| crystal | space group | system | functional | remark | result | observed |
|---|---|---|---|---|---|---|
| Cu2ZnSbS4 | I-42m | - | r2SCAN | - | DOS(E_F) (with SOC) 0.41 per eV per atom | - |
| Nb4Mo3Mn | #123 | - | r2SCAN | - | Nb-4d N(E_F) per eV per Nb atom 0.43; Mo-4d N(E_F) per eV per Mo atom 0.52; Mn-3d N(E_F) per eV per Mn atom 0.69 | - |
| Na2AsPS4 | #1 | uniaxial [001] strain of +2% | PBEsol | - | static ε_r 8.6 | - |
| CrRh2Te4 | #12 | - | r2SCAN | - | absolute local spin moment on Cr including SOC 3.55 Bohr magnetons; absolute local spin moment on Rh including SOC 0.16 Bohr magnetons | - |
| Ag3Pt5 | #38 | - | HSE06 | - | lowest optical-branch frequency at the BZ center (negative for an imaginary mode) 47.07 cm⁻¹ | - |
| YPtAl5 | #123 | - | r2SCAN | - | plasma frequency 5.16 eV; r.m.s. Fermi speed 8.10 ×10⁵ m/s; λ × ρ_0 15.7 ×10⁻¹⁶ Ω m²; lowest free-carrier plasma energy 3.71 eV; plasma frequency along the direction where it is highest 5.75 eV; resistivity × MFP along the best axis 12.9 ×10⁻¹⁶ Ω m² | - |
| Fr2KBiF6 | #225 | - | r2SCAN | - | elastic stiffness C11 67.2 GPa; elastic stiffness C12 14.9 GPa; elastic stiffness C44 10.8 GPa | - |
| GaCl | #12 | - | HSE06+D3(BJ) | - | calculated E_g (direct) 1.321 eV | - |
| non-crystalline LaAlO3 | - | Pb_Al center, site-mean value, Fermi energy at the valence band edge, chemical potentials from face-centered cubic lead and face-centered cubic aluminum | r2SCAN | the same calculation in HSE06 failed its lab check; a learned potential made the glass | formation energy E^f[X^q] at q = +1 5.36 eV; formation energy E^f[X^q] at q = 0 6.80 eV; formation energy E^f[X^q] at q = -1 7.99 eV | - |
| TaMn4Ir | #216 | - | r2SCAN | - | real part of the dielectric function at 633 nm 1.5; imaginary dielectric function ε_2(633 nm) 38 | - |
| Bi2O2Se | #139 | - | vdW-DF2 | - | average volume per atom 20.8 Å³ per atom | volume = 18.49 Å³/atom (diffraction) |
| TiTaFe4 | #164 | - | r2SCAN | - | elastic stiffness C11 307 GPa; elastic stiffness C12 106 GPa; elastic stiffness C13 85.9 GPa; elastic stiffness C33 313 GPa; elastic stiffness C44 75.5 GPa; elastic stiffness C14 -1.9 GPa | - |
| La3AuIn2 | P4/mmm | - | r2SCAN | - | J_s 0.022 T; electron spin polarisation at ε_F 14 % | - |
| CuMoO4 | #63 | - | HSE06 | - | calculated bandgap 3.67 eV | - |
| Ti6Co7Al16 | #225 | - | r2SCAN | - | maximum on-site magnetic moment 0.32 Bohr magnetons; J_s 0.11 T; magnitude of the spin polarization at the Fermi level 51 % | - |
| ScHf | #187 | - | r2SCAN | - | CIE 1976 lightness 79; a* value -1; b* value 1; C* 2 | - |
| Rb2YScS4 | #164 | - | PBEsol | - | lowest optical-branch frequency at the BZ center (negative for an imaginary mode) 53.24 cm⁻¹; average ε_∞ 5.444; directionally averaged long-wavelength refractive index 2.333; signed birefringence (n_ε − n_ω) -0.293 | - |
| TiNb3Mn8 | #8 | - | r2SCAN | - | elastic shear modulus 91.6 GPa; modulus of elasticity 208 GPa; transverse contraction ratio 0.14; density ρ 7.29 g/cm3; hydrostatic bulk modulus 95.9 GPa; A_U 0.05 | - |
| CaVP2O7 | P-1 | at 300 K | r2SCAN+U | - | frequency at which the normalised accumulated lattice thermal conductivity for 100 nm crystallites reaches 50% 101 cm⁻¹; frequency at which the normalised accumulated lattice thermal conductivity for 100 nm crystallites reaches 90% 264 cm⁻¹ | - |
| Li2Cu2HfS4 | #12 | - | HSE06 | - | calculated minimum direct energy gap 1.21 eV; calculated E_g (with SOC) 1.22 eV; calculated direct band gap with SOC 1.22 eV | - |
| LiErS2 | R-3m | - | r2SCAN | - | average volume per atom 19.9 Å³ per atom | - |
| In2Ga4PSb5 | #156 | - | HSE06 | - | calculated bandgap 0.22 eV | - |
| Pd12Au3Sb | #123 | - | HSE06 | - | max abs(m) in Pd atomic spheres 0.45 Bohr magnetons | - |
| C12H34Gd2N2O26P4 | #2 | - | r2SCAN+rVV10 | - | average volume per atom 9.2 Å³ per atom | volume = 9.55 Å³/atom (293 K, diffraction) |
| SrCeI4 | #15 | - | r2SCAN+U | - | K/G 1.82; longitudinal sound velocity v_L 2.74 km/s; transverse wave speed c_T 1.54 km/s; mean sound speed 1.72 km/s; T_D 149 K; minimum lattice thermal conductivity 0.28 W m-1 K-1 | - |
| ordered Hf0.5Ti0.5As | #186 | (10-10)-oriented surface, terminated by As (out of HfTiAs) over HfTi (out of HfTiAs) and 2 As | r2SCAN | - | vacuum work function 4.25 eV | - |
| Fe2GeO5 | Cmcm | - | r2SCAN+U shifted to the HSE06 gap | - | n (E ∥ a, λ = 589 nm) 2.17; n_b(589 nm) 2.19; index of refraction for c-polarized light (589 nm) 2.13 | - |
| K2Mn(SO4)F3 | #60 | - | r2SCAN+U | - | band-gap shift per unit pressure -6.1 meV/GPa; calculated change in band gap per unit volumetric strain 0.21 eV; calculated volume deformation potential of the minimum direct band gap 0.18 eV; relative change in magnetic moment per unit volumetric strain, (dM/M)/(dV/V) 0.07; hydrostatic bulk modulus 34.5 GPa | - |
| Cs4UGe8O20 | P21/c | - | r2SCAN+U | - | occupation n_5p per Cs atom 6.0; VBM-referenced center of mass of the occupied Cs 5p partial DOS -8.69 eV; occupation n_6d per U atom 1.4; VBM-referenced center of mass of the occupied U 6d partial DOS -5.16 eV; occupation n_5f per U atom 2.7; VBM-referenced center of mass of the occupied U 5f partial DOS -1.11 eV | - |
| ScCrMo4 | #12 | - | r2SCAN | - | average volume per atom 15.6 Å³ per atom | - |
| KLaSiS4 | P21 | - | r2SCAN+rVV10 and r2SCAN | signs depend on the cell's orientation | piezo coefficient d34 -3.4 pC/N; piezo coefficient d36 3.0 pC/N | - |
| non-crystalline SiB2.792N0.375 (mass density 2.292 g cm⁻³) | - | - | r2SCAN+rVV10 | a learned potential made the glass | modulus of elasticity 192.262 GPa; mean coordination number 4.803; average bond length 1.879 Å; E_form 0.129 eV atom⁻¹; scalar pressure -5.173 GPa | - |